DFT results

Compound	Symmetry	Case	Functional	Remark	Conduction-band effective mass [mₑ]	lab value
ZnMn3Nb2O9	P3c1	-	r2SCAN+U	-	0.84	-
BaSrAuN	Cmcm	-	r2SCAN+rVV10	-	0.43	-
Mg4CdSnS6	P2/m	-	r²SCAN	-	0.33	-
CuMgRhF6	P42nm	-	r²SCAN	-	3.80	-
C16H18N2O3	P21	-	r2SCAN+rVV10	-	2.90	-
C19H15O2P	P-1	-	r2SCAN+rVV10	-	12.00	-
ZnPSe3	R-3	-	PBEsol+D3(BJ)	-	0.16	-
Ce4Te3S4	C2/m	-	r2SCAN+rVV10	-	0.93	-
CsRbAu2O2	Amm2	-	r2SCAN+rVV10	-	0.87	-
gallium vanadate (GaVO4)	Pnc2	-	r²SCAN	-	4.90	-
BeTe	F-43m	+1.6% biaxial strain in the (111) plane	HLE17	-	0.41	-
ordered AlP0.4As0.6	I-4m2	-	vdW-DF2	doubtful	0.12	-
KRhTe2	P-3m1	-	r2SCAN+rVV10	-	0.31	-
Cs3Ce3ThSe8	R-3m	-	r2SCAN+rVV10	-	8.90	-
AlTa4Te6Se2	Imm2	-	r2SCAN+rVV10	-	1.00	-
Cs4Ga2S5	P-1	-	r2SCAN+rVV10	-	1.10	-
RbCuS	I4/mmm	-	r²SCAN	-	0.57	-
bismuth oxyselenide (Bi2O2Se)	I4/mmm	under uniaxial strain of -1.5% in the [100] direction	HSE	-	0.19	unstrained Bi2O2Se (tetragonal anti-ThCr2Si2 type, I4/mmm): electron mass 0.17 m_e (single crystal, in the basal plane, Shubnikov-de Haas)
HgSiAsH	P3m1	-	r2SCAN+rVV10	-	0.25	-
potassium hexachloroniobate(V) (KNbCl6)	C2/c	-	r2SCAN+rVV10	-	3.20	-
InVSe3	P21/m	-	r²SCAN	-	0.53	-
Cu2InGaO4	Pnnm	-	TM	-	0.49	-
Pb2CdSnTe4	R3m	-	TASK	-	0.15	-
Na4Mg3H10	I4/mmm	-	r²SCAN	-	0.59	-